β-CdP2 (P43212): theory against experiment

### Band gap
| source | value | notes |
|---|---|---|
| r2SCANh | 2.15 eV | calculated |
| GGA-PBE | 1.47 eV | calculated |
| GGA-PBEsol | 1.37 eV | calculated |
| revPBE | 1.51 eV | calculated |
| r2SCAN+D3 | 1.65 eV | calculated |
| r²SCAN | 1.66 eV | calculated |
| LDA | 1.34 eV | calculated |
| HSE06, with r2SCAN's spin-orbit correction | 2.13 eV | calculated |
| PBE0 | 2.81 eV | calculated |
| HSE06 | 2.14 eV | calculated |
| HSEsol | 2.08 eV | calculated |
| DD-RSH-CAM with spin-orbit coupling | 2.19 eV | calculated |
| PBEsol+D3 | 1.39 eV | calculated |
| PBE+D3(BJ) | 1.47 eV | calculated |
| expt. | 2.06 eV | single crystal, 300 K |

### Volume
| source | value | notes |
|---|---|---|
| revTPSS | 23.43 Å³/atom | calculated |
| RPBE | 24.77 Å³/atom | calculated |
| PET-OMAD-S+D3(BJ) (machine-learned potential) | 22.06 Å³/atom | calculated |
| HSE06+D3 | 22.43 Å³/atom | calculated |
| revPBE | 24.53 Å³/atom | calculated |
| HSEsol | 22.72 Å³/atom | calculated |
| LDA | 22.13 Å³/atom | calculated |
| PBE+D3 | 22.91 Å³/atom | calculated |
| PBE0 | 23.38 Å³/atom | calculated |
| GGA-PBEsol | 22.8 Å³/atom | calculated |
| r2SCAN+D3(BJ) | 22.96 Å³/atom | calculated |
| GGA-PBE | 23.84 Å³/atom | calculated |
| r²SCAN | 23.37 Å³/atom | calculated |
| HSE06 | 23.45 Å³/atom | calculated |
| expt. | 23.04 Å³/atom | diffraction |

### Highest zone-center phonon (calculated without LO-TO splitting)
| source | value | notes |
|---|---|---|
| r²SCAN | 467 cm⁻¹ | calculated |
| GGA-PBEsol | 463.7 cm⁻¹ | calculated |
| expt. | 465.7 cm⁻¹ | single crystal, infrared reflectance |

### Lattice constant c
| source | value | notes |
|---|---|---|
| PBE0 | 19.84 Å | calculated |
| LDA | 19.49 Å | calculated |
| r2SCAN+D3 | 19.74 Å | calculated |
| HSE06 | 19.86 Å | calculated |
| GGA-PBEsol | 19.68 Å | calculated |
| GGA-PBE | 19.97 Å | calculated |
| r²SCAN | 19.85 Å | calculated |
| revPBE+D3 | 19.74 Å | calculated |
| BLYP | 20.32 Å | calculated |
| revPBE | 20.12 Å | calculated |
| r2SCANh | 19.82 Å | calculated |
| r2SCAN+D4 | 19.77 Å | calculated |
| PBE+D3 | 19.77 Å | calculated |
| r2SCAN+rVV10 | 19.79 Å | calculated |
| expt. | 19.74 Å | tetragonal, ZnP2 type |
| expt. | 19.753 Å | - |

### Lattice thermal conductivity at 300 K
| source | value | notes |
|---|---|---|
| r²SCAN | 8.3 W/(m K) | calculated |
| Boltzmann equation in r2SCAN+rVV10 | 8.03 W/(m K) | calculated |
| expt. | 15 W/(m K) | thermal conductivity, single crystal, 300 K |

### Heat capacity at 300 K
| source | value | notes |
|---|---|---|
| r2SCAN, quasi-harmonic to first order, at constant pressure, with the electrons' part, if any | 66 J/(K mol CdP2) | calculated |
| expt. | 68.19 J/(mol K) | heat capacity, 300 K |

### Lattice constant a
| source | value | notes |
|---|---|---|
| HSEsol | 5.266 Å | calculated |
| revPBE | 5.409 Å | calculated |
| r2SCANh | 5.309 Å | calculated |
| B3LYP | 5.41 Å | calculated |
| PBE0 | 5.318 Å | calculated |
| r2SCAN+rVV10 | 5.29 Å | calculated |
| r²SCAN | 5.316 Å | calculated |
| RPBE | 5.429 Å | calculated |
| HSE06 | 5.323 Å | calculated |
| LDA | 5.22 Å | calculated |
| GGA-PBEsol | 5.273 Å | calculated |
| GGA-PBE | 5.36 Å | calculated |
| r2SCAN+D3 | 5.284 Å | calculated |
| r2SCAN0 | 5.3 Å | calculated |
| expt. | 5.277 Å | - |
| expt. | 5.29 Å | tetragonal, ZnP2 type |
| expt. | 5.28 Å | tetragonal |